Computed values

Calculations on Sc₄Ge₂C (space group I4/mmm) with r²SCAN yield a theoretical energy band gap of 0.00 eV. With r2SCAN+rVV10, we obtain for Tl₁₁Nb₈Se₁₆ (space group R3m) a formation energy of -0.76 eV per atom. With r²SCAN, we obtain for Ir₂Cu₃ (space group R3̄m) an average volume per atom of 12.9 A^3/atom. Calculations on Cu₃SiSe₂S₂ (space group C2) with r²SCAN yield a Si-site Vzz of -0.24 ×10²¹ V/m², a ηQ(Si) of 0.77, a Se-site Vzz of 22.7 ×10²¹ V/m², a ηQ(Se) of 0.15, a S-site Vzz of 9.54 ×10²¹ V/m² and a ηQ(S) of 0.09. With r²SCAN, we obtain for Sc₁₀RuAl₃ (space group P6₃/mmc) an absolute value of the nuclear quadrupole coupling constant of aluminum of 5.22 MHz and a highest ν_NQR(Al) of 1.55 MHz. With r2SCAN + SOC, we obtain for valence-band holes in Ag₂HgSiTeSe₃ (space group Cm) (remark: The undoped crystal's own electrons and holes change the coefficient by 10 μV/K or more up to 10¹⁹ per cm³ at 600 K and up to 10²⁰ at 900 K, and the second set's often at heavier doping and lower temperature too. Those values, of which some even have their sign reversed, hang on the gap, and on giving electrons and holes the same relaxation time. r2SCAN usually makes a gap too narrow. HSE06 gives these bands a gap of 0.81 eV) a S at carrier concentration 1e+18 cm⁻³ and T = 300 K of 576 μV/K, a S at carrier concentration 1e+19 cm⁻³ and T = 300 K of 382 μV/K, a S at carrier concentration 1e+20 cm⁻³ and T = 300 K of 201 μV/K and a S at carrier concentration 1e+21 cm⁻³ and T = 300 K of 50 μV/K. With r²SCAN, we obtain for Rb₂ZrSi₂O₇ (space group P2₁/m) a theoretical direct gap Eg^dir of 5.15 eV. Calculations on NpSn₃ (space group P4/mmm) with GGA-PBEsol yield an average volume per atom of 23.8 A^3/atom. Experiment gives NpSn3 (Pm-3m) a volume of 24.77 Å³/atom (diffraction). With PET-MAD-S 1.6 (machine-learned potential), we obtain for Lu2C3N6 (space group C2/m) a G_Hill of 47.15 GPa, a Young's modulus (Voigt–Reuss–Hill average) of 123.3 GPa, a ν_VRH of 0.307, a longitudinal acoustic velocity (polycrystalline average) of 5.386 km/s, a transverse sound velocity vt of the polycrystalline aggregate of 2.840 km/s and a Debye temperature ΘD from the average sound velocity of 411.3 K. Calculations on Ti-site Nb (Nb_{Ti}) in Ag₂Ti₄O₉ (space group C2/m) (site 4i at 0.39 0 0.14) with r2SCAN with HSE06 band edges (remark: further charges may be stable) yield a charge-state transition level (+/0) referenced to the VBM of 2.71 eV. With r2SCAN with HSE06 band edges, we obtain for Al on Mg's site in Cu2MgSiSe3S (space group Cm) (in the growth that favours it most) a defect formation energy ΔHD,q (q = +1, EF = EV) of -0.12 eV, a defect formation energy ΔHD,q (q = -1, EF = EV) of 4.00 eV, a defect formation energy ΔHD,q (q = -2, EF = EV) of 6.70 eV and a defect formation energy ΔHD,q (q = -3, EF = EV) of 9.41 eV. With rVV10, we obtain for LuNi₂B₂C (space group I4/mmm) an average volume per atom of 10.8 A^3/atom.